According to r²SCAN, Sc2RuIr [P4/mmm] has a distance to the convex hull of 12 meV per atom, a cohesive energy E_c of 6.25 eV atom⁻¹, a DOS(E_F) of 0.44 per eV per atom, a bare electronic specific heat coefficient γ of 4.16 mJ/(mol K²), a crystallographic density D_x of 9.71 g/cm³ and a ΔE_f with SOC of -0.873 eV atom⁻¹. According to r²SCAN, ZrTiPt [Amm2] has a distance to the convex hull of 112 meV per atom, a cohesive energy E_c of 6.11 eV atom⁻¹, a DOS(E_F) of 0.91 per eV per atom, a bare electronic specific heat coefficient γ of 6.45 mJ/(mol K²), a crystallographic density D_x of 10.25 g/cm³ and a ΔE_f with SOC of -0.758 eV atom⁻¹. At the r²SCAN level, tetragonal HfTi₂Ni₂ [P4/mbm] shows a distance to the convex hull of 88 meV per atom, a cohesive energy E_c of 5.29 eV atom⁻¹, a DOS(E_F) of 0.94 per eV per atom, a bare electronic specific heat coefficient γ of 11.10 mJ/(mol K²), a crystallographic density D_x of 8.59 g/cm³ and a ΔE_f with SOC of -0.284 eV atom⁻¹. According to r²SCAN, MoPt12Ga3 [P4/mmm] has a distance to the convex hull of 17 meV per atom, a cohesive energy E_c of 5.57 eV atom⁻¹, a DOS(E_F) of 0.53 per eV per atom, a bare electronic specific heat coefficient γ of 19.8 mJ/(mol K²), a crystallographic density D_x of 18.25 g/cm³ and a ΔE_f with SOC of -0.397 eV atom⁻¹. According to r²SCAN, NiRuIr [Ama2] has a distance to the convex hull of 66 meV per atom, a cohesive energy E_c of 5.99 eV atom⁻¹, a DOS(E_F) of 1.22 per eV per atom, a bare electronic specific heat coefficient γ of 8.64 mJ/(mol K²), a crystallographic density D_x of 15.24 g/cm³ and a ΔE_f with SOC of 0.022 eV atom⁻¹. At the r²SCAN level, TaRuRhPt [Pmmm] shows a distance to the convex hull of 0.0 meV per atom, a cohesive energy E_c of 6.96 eV atom⁻¹, a DOS(E_F) of 0.44 per eV per atom, a bare electronic specific heat coefficient γ of 4.12 mJ/(mol K²), a crystallographic density D_x of 16.34 g/cm³ and a ΔE_f with SOC of -0.620 eV atom⁻¹. At the r²SCAN level, hexagonal CaAg₂In [P6₃/mmc] shows a distance to the convex hull of 17 meV per atom, a cohesive energy E_c of 2.88 eV atom⁻¹, a DOS(E_F) of 0.39 per eV per atom, a bare electronic specific heat coefficient γ of 3.68 mJ/(mol K²) and a crystallographic density D_x of 6.78 g/cm³. At the r²SCAN level, hexagonal Sc₆RuGe₂ [P-62m] shows a distance to the convex hull of 38 meV per atom, a cohesive energy E_c of 4.92 eV atom⁻¹, a DOS(E_F) of 0.53 per eV per atom, a bare electronic specific heat coefficient γ of 11.25 mJ/(mol K²) and a crystallographic density D_x of 4.66 g/cm³. At the r²SCAN level, BaIr2Al9 [P6/mmm] shows a distance to the convex hull of 0.0 meV per atom, a cohesive energy E_c of 4.68 eV atom⁻¹, a DOS(E_F) of 0.13 per eV per atom, a bare electronic specific heat coefficient γ of 3.5 mJ/(mol K²), a crystallographic density D_x of 5.45 g/cm³ and a ΔE_f with SOC of -0.620 eV atom⁻¹. According to r²SCAN, ScCo2Sn [Fm-3m] has a distance to the convex hull of 0.0 meV per atom, a cohesive energy E_c of 4.55 eV atom⁻¹, a DOS(E_F) of 0.26 per eV per atom, a bare electronic specific heat coefficient γ of 2.44 mJ/(mol K²), a crystallographic density D_x of 7.78 g/cm³ and a ΔE_f with SOC of -0.363 eV atom⁻¹. At the r²SCAN level, Y4MgAg5 [P4/mmm] shows a distance to the convex hull of 26 meV per atom, a cohesive energy E_c of 3.54 eV atom⁻¹, a DOS(E_F) of 0.59 per eV per atom, a bare electronic specific heat coefficient γ of 14.0 mJ/(mol K²) and a crystallographic density D_x of 6.70 g/cm³. According to r²SCAN, orthorhombic Ce₂Ni₃Si₅ [Ibam] has a distance to the convex hull of 0.0 meV per atom, a cohesive energy E_c of 5.31 eV atom⁻¹, a DOS(E_F) of 0.64 per eV per atom, a bare electronic specific heat coefficient γ of 15.0 mJ/(mol K²) and a crystallographic density D_x of 6.34 g/cm³. In experiments on it, the Sommerfeld coefficient is 124 mJ/(mol K²) (roughly, from 2 to 20 K, from the heat capacity). At the r²SCAN level, hexagonal Ti₂Be₁₇ [P6₃/mmc] shows a distance to the convex hull of 0.0 meV per atom, a cohesive energy E_c of 4.10 eV atom⁻¹, a DOS(E_F) of 0.17 per eV per atom, a bare electronic specific heat coefficient γ of 7.8 mJ/(mol K²) and a crystallographic density D_x of 2.48 g/cm³. When Ti2Be17 (phase not stated) is measured, the density is 2.46 g/cm³ (X-ray). According to r²SCAN, tetragonal Ba₂Pd₄GaGe₃ [P-4m2] has a distance to the convex hull of 53 meV per atom, a cohesive energy E_c of 4.18 eV atom⁻¹, a DOS(E_F) of 0.66 per eV per atom, a bare electronic specific heat coefficient γ of 15.5 mJ/(mol K²) and a crystallographic density D_x of 7.78 g/cm³. At the r²SCAN level, tetragonal ordered BaMg₂Ge₀.₅Si₁.₅ [P-4m2] shows a distance to the convex hull of 65 meV per atom, a cohesive energy E_c of 3.26 eV atom⁻¹, a DOS(E_F) of 0.24 per eV per atom, a bare electronic specific heat coefficient γ of 2.80 mJ/(mol K²) and a crystallographic density D_x of 3.60 g/cm³. At the r²SCAN level, tetragonal ScCu₅Zn₂ [P4/mmm] shows a distance to the convex hull of 105 meV per atom, a cohesive energy E_c of 3.41 eV atom⁻¹, a DOS(E_F) of 0.42 per eV per atom, a bare electronic specific heat coefficient γ of 8.00 mJ/(mol K²) and a crystallographic density D_x of 7.72 g/cm³. At the r²SCAN level, tetragonal LaZnAl₃ [I4mm] shows a distance to the convex hull of 0.0 meV per atom, a cohesive energy E_c of 3.71 eV atom⁻¹, a DOS(E_F) of 0.27 per eV per atom, a bare electronic specific heat coefficient γ of 3.20 mJ/(mol K²) and a crystallographic density D_x of 4.66 g/cm³. According to r²SCAN, monoclinic RhAu₅ [Cm] has a distance to the convex hull of 89 meV per atom, a cohesive energy E_c of 3.67 eV atom⁻¹, a DOS(E_F) of 0.44 per eV per atom, a bare electronic specific heat coefficient γ of 6.24 mJ/(mol K²), a crystallographic density D_x of 17.74 g/cm³ and a ΔE_f with SOC of 0.079 eV atom⁻¹. According to r²SCAN, tetragonal Y₄Mg₃Pd [P4/mmm] has a distance to the convex hull of 27 meV per atom, a cohesive energy E_c of 3.51 eV atom⁻¹, a DOS(E_F) of 0.71 per eV per atom, a bare electronic specific heat coefficient γ of 13.44 mJ/(mol K²) and a crystallographic density D_x of 4.29 g/cm³. At the r²SCAN level, orthorhombic Sc₂Zn₅Sn [Cmcm] shows a distance to the convex hull of 12 meV per atom, a cohesive energy E_c of 2.71 eV atom⁻¹, a DOS(E_F) of 0.35 per eV per atom, a bare electronic specific heat coefficient γ of 6.64 mJ/(mol K²), a crystallographic density D_x of 6.25 g/cm³ and a ΔE_f with SOC of -0.374 eV atom⁻¹. At the r²SCAN level, orthorhombic SrCuSi₂ [Pnma] shows a distance to the convex hull of 59 meV per atom, a cohesive energy E_c of 4.14 eV atom⁻¹, a DOS(E_F) of 0.30 per eV per atom, a bare electronic specific heat coefficient γ of 2.84 mJ/(mol K²) and a crystallographic density D_x of 4.39 g/cm³. According to r²SCAN, hexagonal La₈S [P-62m] has a distance to the convex hull of 81 meV per atom, a cohesive energy E_c of 4.28 eV atom⁻¹, a DOS(E_F) of 1.06 per eV per atom, a bare electronic specific heat coefficient γ of 22.41 mJ/(mol K²) and a crystallographic density D_x of 6.03 g/cm³. At the r²SCAN level, rhombohedral Ti₃TaC₂ [R-3m] shows a distance to the convex hull of 62 meV per atom, a cohesive energy E_c of 6.90 eV atom⁻¹, a DOS(E_F) of 0.73 per eV per atom, a bare electronic specific heat coefficient γ of 10.26 mJ/(mol K²), a crystallographic density D_x of 7.22 g/cm³ and a ΔE_f with SOC of -0.693 eV atom⁻¹. According to r²SCAN, MnIr3Al4 [Pmmm] has a distance to the convex hull of 59 meV per atom, a cohesive energy E_c of 5.71 eV atom⁻¹, a DOS(E_F) of 0.32 per eV per atom, a bare electronic specific heat coefficient γ of 6.08 mJ/(mol K²), a crystallographic density D_x of 11.4 g/cm³ and a ΔE_f with SOC of -0.816 eV atom⁻¹.